According to DFT (PBEsol), Bi-IV [Cmce] (-0.5% biaxial strain in the (100) plane) has a computed band-gap energy of 0.00 eV. As measured, Bi (phase not stated) has a band gap of 0.8 eV (monolayer, planar honeycomb bonded to SiC(0001), topologically nontrivial gap).

According to r2SCAN+rVV10, rock-salt CaS [Fm-3m] (-1% uniaxial strain along [001]) has a computed band-gap energy of 2.73 eV. Measurements on unstrained CaS (Fm-3m) find a band gap of 4.43 eV.

According to HSE06 hybrid DFT, double perovskite Ba2YBiO6 [Fm-3m] has a computed band-gap energy of 3.94 eV.

According to HSE06 hybrid DFT, CsI [P6_3/mmc] has a computed band-gap energy of 4.66 eV. When CsI (Pm-3m) is measured, the band gap is 6.37 eV.

At the HSE06 hybrid DFT level, LiBaInAs2 [P21/c] shows a computed band-gap energy of 1.48 eV.

According to DFT (PBE), Dy3O4Br [Cmcm] (remark: 4f levels left out) has a computed band-gap energy of 4.12 eV.

According to HSE06 hybrid DFT, zinc-blende CuCl [F-43m] has a computed band-gap energy of 2.41 eV. Experimentally, it has a band gap of 3.4 eV (zincblende).

According to r2SCAN+rVV10, Cs2Ag2F5 [P4/mmm] has a computed band-gap energy of 0.00 eV.